DFT results

V2Rh9Al in P4/mmm, neutral Rh-on-V antisite, 48-atom cell, from the pure elements; LDA (remark: doubtful: it includes the strain energy of another functional's geometry); E_form 1.85 eV
Rh5ZnGa4 in P4/mmm; r2SCAN; 4d orbital population per Rh atom (occupied states) 8.5; rhodium 4d band centre (filled states only, Fermi level at zero) -2.97 eV; 3d orbital population per Zn atom (occupied states) 10; zinc 3d band centre (filled states only, Fermi level at zero) -7.25 eV; 4s orbital population per Ga atom (occupied states) 1.0; gallium 4s band centre (filled states only, Fermi level at zero) -8.14 eV
Ba3CaPdO6 in R-3c, #167; r2SCAN; elastic modulus c11 167 GPa; elastic modulus c12 73.3 GPa; elastic modulus c13 58.6 GPa; elastic modulus c33 206 GPa; elastic modulus c44 50.8 GPa; elastic modulus c14 2.7 GPa
Hf4Rh3Zn in I4/mmm, #139; r2SCAN; hyperbolic bandwidth 0.00 eV; mean interband ε″ (800–2500 nm) 42
cobalt dioxide in P42/mnm, #136; r2SCAN; D_calc 5.91 g cm⁻³; energy relative to competing phases -7 meV atom⁻¹; atomisation energy per atom 4.59 eV per atom; electronic DOS g(EF) 0.18 per eV per atom
Sr2Au4Sn3Bi in P-4m2; r2SCAN; density of states at the Fermi energy including spin-orbit interaction 0.38 per eV per atom
Nb5CrMn4 in P4/mmm, #123, (001) biaxial strain, ε = -1.5%; PBEsol; strain component in the direction normal to (001) 0.979 %
InTiVF6 in C2/c, #15; r²SCAN+U; net magnetization 0.00 Bohr magnetons per atom
LaZnPb in P63mc, #186; optPBE-vdW; volume per atom 27.4 Å³/atom
AuGaTe2 in I-42d, #122; r2SCAN; wavenumber of the lowest-lying optical phonon at the Brillouin zone centre (negative if imaginary) 19.68 cm-1
grumiplucite (Bi2HgS4) in C2/m, #12; r²SCAN + spin-orbit coupling (remark: The undoped crystal's own electrons and holes change the coefficient by 10 μV/K or more up to 10¹⁸ per cm³ at 900 K, and the second set's often at heavier doping and lower temperature too. Those values hang on the gap, and on giving electrons and holes the same relaxation time. r2SCAN usually makes a gap too narrow. HSE06 gives these bands a gap of 1.35 eV); undoped thermopower at 600 K with ∇T along the direction of best electrical conduction -388 μV K⁻¹; undoped thermopower at 900 K with ∇T along the direction of best electrical conduction -357 μV K⁻¹; Seebeck coeff. (intrinsic, 2nd most conductive direction, 600 K) -777 μV K⁻¹; Seebeck coeff. (intrinsic, 2nd most conductive direction, 900 K) -497 μV K⁻¹; Seebeck coefficient α without doping (third most conductive axis, T = 600 K) 122 μV K⁻¹
Ga2Al6P6S3 in Cmc21, #36; r²SCANh; electronic contribution to the dielectric constant 6.37; lowest zone-centre optical mode frequency 55 cm-1; maximum phonon frequency ω_max at Γ (with NAC) 555 cm-1
bixbyite In2O3 in Ia-3, C on O's site next to Mg on In's site; HSE06 (remark: C_O–Mg_In(+5) may not be converged); magnetic moment (q = +5) 0 μ_B
LiFe2F6 in P42/mnm; r²SCAN+U; mean Fe spin moment together with the spin it induces in its surroundings 4.5 μ_B
Co7NiSi16 in Fm-3m, #225, neutral nickel vacancy (V_Ni), nickel-rich environment; r2SCAN; defect formation energy without geometry optimisation 2.59 eV; net magnetic moment change Δμ 0.0 μ_B
La2Sb0.5Bi0.5 in I4/mmm, #139, statistically disordered mixed crystal; r²SCAN+rVV10; mixing energy per atom (ΔE_mix) -0.2 meV atom⁻¹; regular solution parameter Ω -0.002 eV per shared site; net magnetic spin moment μ_spin 0.23 Bohr magnetons per atom; D_calc 7.38 g cm⁻³; volume expansion relative to Vegard's rule 0.2 %
Mg2GeSe4 in Pnma, interstitial H; DD-RSH-CAM; ε(+/-) − Ev 2.12 eV; Ec − ε(+/-) 0.81 eV
ScTi2VO6 in P1, #1; r²SCAN+U; phonon cut-off frequency ν_max 691 cm-1; frequency of the uppermost LO branch as q → 0 691 cm-1; average phonon frequency 370 cm-1; Debye temp. (from avg. phonon frequency) 710 K; largest gap in the phonon spectrum 13 cm-1; zero-point energy 68.8 meV atom⁻¹
ferrous pyrophosphate in P21/c, #14; r²SCAN+U; single-axis rms displacement u_rms (Fe, 0 K) 0.044 Å; single-axis rms displacement u_rms (P, 0 K) 0.040 Å; single-axis rms displacement u_rms (O, 0 K) 0.060 Å
PbAc3Ga5O14 in P321, #150; r2SCAN; E above hull 0.0 meV atom⁻¹; atomisation energy per atom 5.47 eV per atom; D_calc 7.41 g cm⁻³; formation energy with SOC -2.525 eV per atom
TbOs2Si2 in I4/mmm, #139; r2SCAN; volume per atom 16.7 Å³/atom; vs measured: volume 16.44 Å³/atom (diffraction)
In3GaN4 in Cm; r²SCAN + spin-orbit coupling (remark: The undoped crystal's own electrons and holes change the coefficient by 10 μV/K or more up to 10¹⁹ per cm³ at 600 K and up to 10²⁰ at 900 K, and the second set's often at heavier doping and lower temperature too. Those values, of which some even have their sign reversed, hang on the gap, and on giving electrons and holes the same relaxation time. r2SCAN usually makes a gap too narrow. HSE06 gives these bands a gap of 1.02 eV); Seebeck coefficient at zero doping and 300 K with 1/τ(E) ∝ DOS(E) -487 μV K⁻¹; Seebeck coefficient at zero doping and 600 K with 1/τ(E) ∝ DOS(E) -208 μV K⁻¹; Seebeck coefficient at zero doping and 900 K with 1/τ(E) ∝ DOS(E) -128 μV K⁻¹
BaBiAsO6 in P312, #149, at 600 kelvin; r2SCAN; median MFP of heat-carrying phonons 11 nm; v_median of heat-carrying phonons 2.4 km s⁻¹; median relaxation time τ of the heat carriers 5.4 ps
Tm/Cd2SeTe (110) interface; r²SCAN with HSE06 band edges (remark: this method failed a lab check: a barrier's change between two contacts on one III–V crystal; this method failed a lab check: a barrier's change between two nitrides or other such compounds on Si or Ge; 4f levels left out); n-type SBH -0.125 eV; p-type SBH 1.22 eV
KV2IO8 in C2/m, #12; r2SCAN; closest V–O contact distance 1.61 Å; closest I–O contact distance 2.05 Å; closest K–O contact distance 2.82 Å
Sr3Pd2Cu in P-3m1; r2SCAN; bulk elastic modulus 41 GPa
Na2TiSnCl8 in P2/m; r²SCAN+rVV10; E(VB) − E(VB−1) 1.71 eV
Ba6SnNb4O18 in R-3m, #166, tin vacancy (V_Sn); r²SCAN with HSE06 band edges; N_unpaired (q = +2) 0.00; N_unpaired (q = +1) 1; N_unpaired (q = -4) 0.00
CrRu2Ir5 in Fmm2; r2SCAN (remark: metallic, and in good metals electrons carry most of the heat); Pugh's ratio B/G 1.93; speed of longitudinal sound waves 5.53 km s⁻¹; transverse acoustic velocity 3.06 km s⁻¹; vm 3.41 km s⁻¹; TD 423 K; amorphous limit of the lattice thermal conductivity 1.1 W/m·K
HfTiCu3 in P4mm, #99; PET-OMat-S (machine-learned potential); formation energy from the elements -0.13 eV per atom
Mo3Rh3Pd2 in Immm; r2SCAN; hyperbolic bandwidth 0.00 eV; mean interband ε″ (800–2500 nm) 69
La3MgP2N6 in P-3m1, #164; r2SCAN; PDOS(EF) of lanthanum 5d orbitals per eV per atom of La 0.14; PDOS(EF) of lanthanum 4f orbitals per eV per atom of La 0.027; PDOS(EF) of phosphorus 3p orbitals per eV per atom of P 0.23; PDOS(EF) of nitrogen 2p orbitals per eV per atom of N 0.20